At the r2SCAN level, the BMn4Si2 (102) surface (space group No. 139) (remark: perhaps lowered by a distortion) shows a specific surface energy of 1.5 J m⁻².
According to r2SCAN+rVV10 with HSE06 band edges, the Tl(0001)/WSSe monolayer (S side down) contact (remark: this method failed a lab check: a barrier's change between two contacts, against spectra) has an E_c − E_F at the interface of 0.208 eV and an E_F − E_v at the interface of 1.722 eV.
According to r2SCAN with HSE06 band edges, a Ta dopant on a Ti site (TaTi) in BaTiO3 (barium titanate) (space group No. 20) (Wyckoff position 4a (0.03, 0, 0)) (remark: further charges may be stable) has a (+1/0) level relative to the valence band maximum of 3.47 eV and a donor ionization energy (+1/0) of 0.13 eV.
According to MVS, ordered Ga0.25Al0.75P (space group No. 38) (remark: doubtful) has a m_e* of 0.35 m0.
According to r2SCAN+U, Li2O3V (space group No. 12) has a maximum local moment m_max of 0.71 Bohr magnetons, a saturation magnetic polarisation J_s of 0.00 T and a min(E_non-FM) − E_FM of -11 meV per magnetic atom.
According to r2SCAN, Co2Nb2Pd (space group No. 127) has a mean imaginary dielectric constant ε₂ due to interband transitions at wavelengths of 800 to 2500 nm of 44.
According to r2SCAN, Sr2Ir3PdAs4 (space group P-4m2) has an electron occupation of the 4p subshell per arsenic atom of 3.7 and a mean energy of the filled arsenic 4p states measured from the Fermi level of -4.35 eV.
At the r2SCAN+rVV10 with HSE06 band edges level, orthorhombic PtSi(100) on a tetragonal Pb2ZrTiO6(110) [perovskite (100)] substrate (remark: this method failed a lab check: a barrier's change between two metals on one substrate) shows an E_F − E_v at the interface of 2.73 eV.
At the PET-OMat-S (machine-learned potential) level, LuTaO4 (lutetium tantalate) (space group No. 88) shows a cell volume per atom of 12 Å3/atom. As measured, LuTaO4 (P2/c) has a volume of 11.92 Å³/atom (diffraction).
At the r2SCAN level, the BaIn6Zn (111) surface (space group No. 123) shows a WF of 3.9 eV.
At the r2SCAN with HSE06 band edges level, a Mg dopant on a Cu site (MgCu) in CuInS5Zn3 (space group No. 1) (1a site at x = 0.5, y = 0.87, z = 0.4, growth conditions giving the lowest defect formation energy) (remark: further charges may be stable) shows a formation energy at the VBM for charge state +1 of -0.95 eV and a formation energy at the VBM for charge state -1 of 3.43 eV.
At the r2SCAN+rVV10 level, Sr3SnS4 (space group Pmm2) shows a B/G of 1.73, a longitudinal acoustic velocity of 4.81 km/s, a speed of sound (transverse waves) of 2.75 km/s, a Debye sound velocity v_D of 3.05 km/s, a Θ_D of 304 K and a minimum lattice thermal conductivity κ_min of 0.64 W/(m·K).
According to r2SCAN, CeNi3 (space group P63/mmc) has a ρλ figure of merit along the worst transport axis of 29.0 ×10⁻¹⁶ Ω m² and a transport spin polarization of -14 %.
According to r2SCAN+rVV10, the BaBiPd2Sn (010) surface (space group No. 11) (top layer BaBiPd2Sn, then BaBiPd2Sn) has a WF of 3.8 eV.
According to r2SCAN, Li2BeF4 (FLiBe) (space group No. 63) has a ρ_calc of 2.59 g cm⁻³, a signed distance to the hull of all other phases (positive above) of 18 meV per atom and a cohesive energy of 4.81 eV per atom.
According to r2SCAN+rVV10, NaLaCdTe3 (space group Cmcm) has an E_hull of 56 meV per atom, a cohesive energy of 3.58 eV per atom, a ρ_calc of 5.41 g cm⁻³ and a spin-orbit-corrected formation energy per atom of -1.207 eV per atom.
At the r2SCAN + SOC level, HgC4N2H4Cl2 (space group Imma) shows a valence-band spin-splitting energy of 0.00 meV, a linear-in-k valence-band spin-splitting parameter of 0.00 eV Å, a conduction band spin-splitting energy of 0.00 meV and a spin-splitting parameter α of the conduction band of 0.00 eV Å.
At the r2SCAN level, CoFe6Si (space group No. 123) shows a heat of formation of -0.1 eV per atom.
According to HSE06 + SOC, holes in BaCaTaN3 (space group Cmcm) has a Seebeck coefficient at 600 K and a carrier concentration of 1e+18 cm⁻³ of 745 μV K⁻¹, a Seebeck coefficient at 600 K and a carrier concentration of 1e+19 cm⁻³ of 547 μV K⁻¹, a Seebeck coefficient at 600 K and a carrier concentration of 1e+20 cm⁻³ of 351 μV K⁻¹ and a Seebeck coefficient at 600 K and a carrier concentration of 1e+21 cm⁻³ of 168 μV K⁻¹.
According to r2SCAN, the Ge3Hf5 (10-12) surface (space group No. 193) has a WF of 4.0 eV.
According to r2SCAN, Fe4GeW (space group No. 74) has a shortest Fe–Fe distance of 2.49 Å, a closest Fe–Ge contact distance of 2.51 Å and a closest W–Fe contact distance of 2.54 Å.
According to r2SCAN, B4O14Sr5Te (space group No. 128) has an electron DOS effective mass of 0.91 m0, a CB effective density of states at 300 K of 2.2e+19 cm⁻³, an energy separation to the next conduction band of 0.33 eV, a hole eff. mass of 3.1 m0, a hole density-of-states effective mass of 5.9 m0 and a VB effective density of states at 300 K of 3.6e+20 cm⁻³.
According to HSE06, C5H9CdClN2S3 (space group No. 2) has a calculated minimum direct band gap of 4.91 eV and a calculated band gap with SOC of 4.90 eV.
According to r2SCAN, AlCu3La2 (space group No. 194) has a width of the energy range where the principal components of Re ε differ in sign of 0.00 eV and a mean imaginary dielectric constant ε₂ due to interband transitions at wavelengths of 800 to 2500 nm of 44.